In the lab, AgIn5Te8 (P-42m) shows a thermal conductivity of 1.08 W/(m K) (polycrystal, 295 K, laser flash).
Task: estimate the r²SCAN+rVV10 result for AgIn5Te8 in P-42m (300 K).
Answer: κL 1.8 W m-1 K-1, lattice thermal conductivity without isotope scattering 1.8 W m-1 K-1, phonon thermal conductivity κph in grains of size 100 nm 1.2 W m-1 K-1, thermal diffusivity of the lattice 1.6 mm²/s, constant-volume heat capacity 1.16 MJ/(m³ K) and heat-capacity-weighted anharmonic linewidth-to-frequency ratio in percent 1.7

Task: estimate the r²SCAN+rVV10 result for C8H16Br2CuN8O2 in P21/c.
Answer: average net Bader charge per Cu atom 1.02 e, average net Bader charge per C atom 0.61 e, average net Bader charge per O atom -1.13 e, average net Bader charge per N atom -0.46 e, average net Bader charge per H atom 0.07 e and average net Bader charge per Br atom -0.59 e

Q: What does PBEsol give for Ga substituting for Al in MgZr6Al in P4/mmm (1 in 4)?
A: The substitutional energy is -0.19 eV.

Task: estimate the r2SCAN result for Cs2O7Sb2Sc2 in P-3m1.
Answer: n(Sb 5p) per atom summed over filled states 1.6, normalized first moment of the occupied Sb 5p projected density of states about the VBM -2.67 eV, n(O 2p) per atom summed over filled states 5.0 and normalized first moment of the occupied O 2p projected density of states about the VBM -1.85 eV

Task: estimate the LDA result for CdHgTl2Cl2 in P-4m2 (remark: doubtful).
Answer: density of states within about 0.4 eV of the Fermi energy 0.086 states/eV per atom

Task: estimate the r²SCAN+rVV10 result for K2CuGa3Se6 in C2/c.
Answer: formation enthalpy -0.94 eV per atom

Q: What does r2SCAN give for AsCaP2 in P-1 (300 K)?
A: The κL is 4.1 W m-1 K-1, the lattice thermal conductivity without isotope scattering is 4.2 W m-1 K-1, the phonon thermal conductivity κph in grains of size 100 nm is 2.8 W m-1 K-1, the thermal diffusivity of the lattice is 2.4 mm²/s, the constant-volume heat capacity is 1.74 MJ/(m³ K) and the heat-capacity-weighted anharmonic linewidth-to-frequency ratio in percent is 1.3.

Q: What does r2SCAN give for ZrCrAs2 in P-3m1?
A: The calculated bandgap energy is 0.00 eV.

Q: What does HSE06 give for MgSe2Zn in R3m (-1.5% biaxial strain parallel to (0001))?
A: The calculated minimum vertical band gap is 2.795 eV.

Q: What does r2SCAN give for CuScSe3Sr in Cmcm?
A: The calculated minimum vertical gap between the valence and conduction bands is 1.16 eV.

Q: What does r2SCAN give for the (310) facet of MnO8Pd2Zn2 in C2/m (O-terminated, with O beneath, from the bulk band edges)?
A: The surface EA is 6.24 eV.

Task: estimate the LDA result for HfO6S2 in P-3m1.
Answer: harmonic average of the effective mass of holes over crystal directions 1.710 m_e